optB88-vdW gives L12 Pt3In (+0.75% uniaxial strain along [111]) a volume per atom of 16.9 Å^3/atom. Measurements on unstrained Pt3In (Pm-3m) find a volume of 15.86 Å³/atom (diffraction).

DFT-HSE06 gives a vacant tellurium site (Va(Te)) in CsHoCdTe3 in No. 63 (site 8f at 0 0.38 0.54) (remark: further charges may be stable; 4f levels left out) an E(2+/0) - E_VBM of 0.69 eV and an E_CBM - E(2+/0) of 1.50 eV.

DFT-r2SCAN gives indium(II) oxide (11-20) in No. 194 a surface energy of 0.74 J m-2.

r²SCAN+SOC predicts that free carriers (electrons) in Nb3S5 in No. 1 (remark: The undoped crystal's own electrons and holes change the coefficient by 10 μV/K or more up to 10²⁰ per cm³ at 300 K, up to 10²¹ at 600 K and up to 10²¹ at 900 K, and the second set's often at heavier doping and lower temperature too. Those values, of which some even have their sign reversed, hang on the overlap, and on giving electrons and holes the same relaxation time. r2SCAN can close a real gap. HSE06 gives these bands no gap) has a peak thermoelectric power factor per relaxation time at 300 K of 6.2 ×10¹⁰ W/(m K² s), a peak thermoelectric power factor per relaxation time at 600 K of 5.8 ×10¹⁰ W/(m K² s) and a peak thermoelectric power factor per relaxation time at 900 K of 1.8 ×10¹⁰ W/(m K² s).

r²SCAN+rVV10 gives Au2GeV2Se4 in No. 14 a closest V–Se contact distance of 2.46 Å and a closest Au–Ge contact distance of 2.59 Å.

r²SCAN+SOC predicts that free carriers (electrons) in hexagonal lanthanum oxysulphide has a peak thermoelectric power factor per relaxation time at 300 K for a thermopower magnitude of 100 μV/K or more of 17 ×10¹⁰ W/(m K² s).

r²SCAN+U predicts that SrFe3(P2O7)2 (010) in No. 14 (terminated by O (out of FeO2) over O, P, O, FeO (out of FeO2) and O) has a site-projected magnetic moment of the outermost Fe atoms of 3.38 μ_B.

DFT-r2SCAN gives Sr2Ag2ZrS5 in C2/m an average on-site harmonic force constant for silver of 47 N/m, an average on-site harmonic force constant for strontium of 72 N/m, an average on-site harmonic force constant for zirconium of 134 N/m and an average on-site harmonic force constant for sulfur of 99 N/m.